First-principles data

Within DFT (r2SCAN), SrMg3Rh intermetallic in Pm-3m is found to have an ω_p of 4.73 eV, a Fermi velocity v_F (rms) of 6.21 ×10⁵ m/s and a product of electrical resistivity ρ and carrier mean free path λ of 15.7 ×10⁻¹⁶ Ω m². α-MnAs in P63/mmc was studied in DFT (r2SCAN), where its ω_p equals 5.11 eV, its Fermi velocity v_F (rms) equals 6.67 ×10⁵ m/s, its product of electrical resistivity ρ and carrier mean free path λ equals 13.4 ×10⁻¹⁶ Ω m², its lowest Drude plasma frequency equals 4.98 eV, its ω_p,max equals 5.36 eV and its resistivity scaling figure of merit ρλ for the best axis equals 11.9 ×10⁻¹⁶ Ω m². As measured, it has a plasma energy of 3.03 eV (polycrystal, optical measurement). TiNi2Pd intermetallic in P4/mmm was studied in DFT (r2SCAN), where its ω_p equals 2.59 eV, its Fermi velocity v_F (rms) equals 3.67 ×10⁵ m/s, its product of electrical resistivity ρ and carrier mean free path λ equals 35.2 ×10⁻¹⁶ Ω m², its lowest Drude plasma frequency equals 2.44 eV, its ω_p,max equals 2.66 eV and its resistivity scaling figure of merit ρλ for the best axis equals 34.4 ×10⁻¹⁶ Ω m². ZrIrIn intermetallic in P-62m was studied in DFT (r2SCAN), where its ω_p equals 1.87 eV, its Fermi velocity v_F (rms) equals 2.98 ×10⁵ m/s, its product of electrical resistivity ρ and carrier mean free path λ equals 45.6 ×10⁻¹⁶ Ω m², its lowest Drude plasma frequency equals 1.80 eV, its ω_p,max equals 1.99 eV and its resistivity scaling figure of merit ρλ for the best axis equals 42.1 ×10⁻¹⁶ Ω m².